Simulation summary

Task: estimate the DFT-r2SCAN result for YIr6Si4 (P-6m2).
Answer: reflectance at 450 nm 44 %, reflectance at 550 nm 48 %, reflectance at 633 nm 50 % and reflectance at 650 nm 50 %

Task: estimate the DFT-r2SCAN result for Ce2TaNbN6 (P21/c).
Answer: energy above the convex hull 38 meV per atom, atomization energy per atom 6.58 eV per atom, calculated density 8.37 g cm⁻³ and energy of formation including the spin-orbit interaction -1.478 eV per atom

Task: estimate the PBE+U result for Fe2BP3O12 (P6_3/m).
Answer: cell parameter a 8.158 Å and cell parameter along the c axis 7.544 Å
As measured, it has a = 8.031, c = 7.409 Å (293 K, diffraction).

Q: What does DFT-HSE06 give for a copper vacancy defect (v_{Cu}) in CuGePS (R3m)?
A: The transition level ε(-1/0) measured from the VBM is 0.05 eV and the transition level ε(-1/0) measured down from the CBM is 0.59 eV.